{"formula": "ScHfCu6", "sg": "Pmm2, orthorhombic", "xc": "r²SCAN", "colour CIELAB (L*)": 76, "colour CIELAB (a*)": 2, "colour CIELAB (b*)": 3, "colour CIELAB (C*)": 3}
{"formula": "calcium iridate", "sg": "P6_322, hexagonal", "case": "biaxial ε_∥ = +1%, (0001) plane", "xc": "HISS", "volume [Å³ per atom]": 14, "measured": "unstrained CaIrO3 (Cmcm): volume = 11.34 Å³/atom (298 K, diffraction)"}
{"formula": "Cu3TaTeSe2S", "sg": "Cm, monoclinic", "case": "conduction-band electrons", "xc": "r2SCAN+SOC", "Seebeck coefficient at 900 K (doping 1e+18 per cm³) [μV/K]": -741, "Seebeck coefficient at 900 K (doping 1e+19 per cm³) [μV/K]": -544, "Seebeck coefficient at 900 K (doping 1e+20 per cm³) [μV/K]": -346, "Seebeck coefficient at 900 K (doping 1e+21 per cm³) [μV/K]": -150}
{"formula": "SrLuFe2O5", "sg": "P4/mmm", "xc": "WC", "net moment [μB per atom]": 0.8}
{"formula": "Ca2Hf3O8", "sg": "C2/m, monoclinic", "case": "[100], [010] shear strain component = +1.5%", "xc": "GGA-PBEsol", "lowest optical phonon at the zone centre (negative if imaginary) [cm⁻¹]": 86.16, "mean electronic relative permittivity": 3.903, "long-wavelength refractive index (mean over directions)": 1.976}
{"formula": "In5AlAs2Sb4", "sg": "P3m1, trigonal", "case": "biaxial ε_∥ = +1%, (0001) plane", "xc": "GGA-PBEsol", "lowest optical phonon at the zone centre (negative if imaginary) [cm⁻¹]": 23.53}
{"formula": "C12H8Br2N4Ni", "sg": "Fdd2, orthorhombic", "xc": "r2SCAN+rVV10", "effective density of valence states at 300 K [per cm³]": 1.1e+20, "distance to the next valence band of its spin [eV]": 0.00, "distance to the valence top of the other spin [eV]": 0.50}
{"formula": "RuCu8", "sg": "I4/mmm, tetragonal", "case": "at 12 GPa", "xc": "HISS", "volume [Å³ per atom]": 11}
{"formula": "Sr9Cu2Zn4O14", "sg": "C2/m, monoclinic", "xc": "r²SCAN", "bulk over shear modulus": 2.16, "longitudinal sound speed [km/s]": 5.37, "transverse sound speed [km/s]": 2.87, "mean sound speed [km/s]": 3.21, "Debye temperature [K]": 384, "minimum lattice thermal conductivity [W/(m K)]": 1.0}
{"formula": "Ba2ZrTiO6", "sg": "Fm-3m", "case": "at 600 K", "xc": "r²SCAN", "lattice thermal conductivity [W/(m K)]": 3.2, "isotopically pure lattice thermal conductivity [W/(m K)]": 3.2, "lattice thermal conductivity in 100 nm grains [W/(m K)]": 2.9, "lattice thermal diffusivity [mm²/s]": 1.1, "isochoric heat capacity [MJ/(m³ K)]": 2.86, "heat capacity weighted anharmonic linewidth percent of frequency": 7.5}
{"formula": "(11-20)-oriented BaPd2Ge surface", "sg": "R-3m, rhombohedral", "case": "d_slab = 4.4 Å", "xc": "PET-OMAD-S (machine-learned potential)", "surface energy [J/m²]": 0.9}
{"formula": "TaOsSb", "sg": "F-43m", "xc": "optB86b-vdW", "volume [Å³ per atom]": 20}
{"formula": "Cd8Pb", "sg": "I4/mmm, tetragonal", "xc": "HSE06", "volume [Å³ per atom]": 24}
{"formula": "bismuth disulfide", "sg": "C2/m, monoclinic", "xc": "r2SCAN+rVV10", "bulk modulus [GPa]": 38, "measured": "bulk modulus = 35.5 GPa (monoclinic high-pressure phase, powder XRD in diamond anvil cell)"}
{"formula": "RbNa4Ag3F12", "sg": "Im-3, cubic", "xc": "r²SCAN", "mean Bader basin volume (Rb) [Å³]": 23.9, "mean Bader basin volume (Na) [Å³]": 7.7, "mean Bader basin volume (Ag) [Å³]": 16.4, "mean Bader basin volume (F) [Å³]": 15.0}
{"formula": "Pd2CuZn3Ga3", "sg": "P-62m, hexagonal", "xc": "r²SCAN", "mean Bader charge (Pd) [e]": -0.67, "mean Bader charge (Cu) [e]": -0.40, "mean Bader charge (Zn) [e]": 0.28, "mean Bader charge (Ga) [e]": 0.29}
{"formula": "ZnSc2GeO6", "sg": "R3, rhombohedral", "xc": "r²SCAN", "mean phonon frequency (Zn) [cm-1]": 164, "mean phonon frequency (Sc) [cm-1]": 285, "mean phonon frequency (Ge) [cm-1]": 267, "mean phonon frequency (O) [cm-1]": 452}
{"formula": "SrZn2O3", "sg": "Immm", "xc": "r²SCAN", "rms displacement along one axis at 0 K (Sr) [Å]": 0.042, "rms displacement along one axis at 0 K (Zn) [Å]": 0.041, "rms displacement along one axis at 0 K (O) [Å]": 0.059}
{"formula": "ordered Mg0.5Cd0.5Te", "sg": "R3m, rhombohedral", "xc": "r2SCAN and r2SCAN+rVV10", "highest polar longitudinal frequency [cm-1]": 279}
{"formula": "LaC2IO6", "sg": "C2/c, monoclinic", "xc": "r²SCAN", "field gradient Vzz (La) [×10²¹ V/m²]": -12.9, "field gradient's asymmetry (La)": 0.02, "quadrupole coupling size (La) [MHz]": 64.3, "highest NQR line (La) [MHz]": 13.8, "field gradient Vzz (C) [×10²¹ V/m²]": 2.68, "field gradient's asymmetry (C)": 0.37}
{"formula": "amorphous (Bi2O3)0.66(Nb2O5)0.34", "xc": "r2SCAN+rVV10", "remark": "a learned potential made the glass; this method failed its lab check; its conductivities tend to be low", "Allen-Feldman thermal conductivity (100 K) [W/(m K)]": 0.300, "Allen-Feldman thermal conductivity (150 K) [W/(m K)]": 0.398, "Allen-Feldman thermal conductivity (200 K) [W/(m K)]": 0.471, "Allen-Feldman thermal conductivity (250 K) [W/(m K)]": 0.523, "Allen-Feldman thermal conductivity (400 K) [W/(m K)]": 0.607, "Allen-Feldman thermal conductivity (500 K) [W/(m K)]": 0.633}
{"formula": "La3TaO7 (100) on SrTiN2 (001)", "xc": "r2SCAN+rVV10 with HSE06 band edges", "valence offset (film less substrate) [eV]": -1.84, "conduction offset (film less substrate) [eV]": 1.17}
{"formula": "TaMoN", "sg": "P4/nmm", "case": "As substituting for N, 25% As", "xc": "MVS", "density of states within about 0.4 eV of the Fermi level [states/eV per atom]": 0.381}
{"formula": "Na3MnF6", "sg": "P21/c", "xc": "r2SCAN+U", "volume [Å³ per atom]": 12, "measured": "volume = 12.55 Å³/atom (diffraction)"}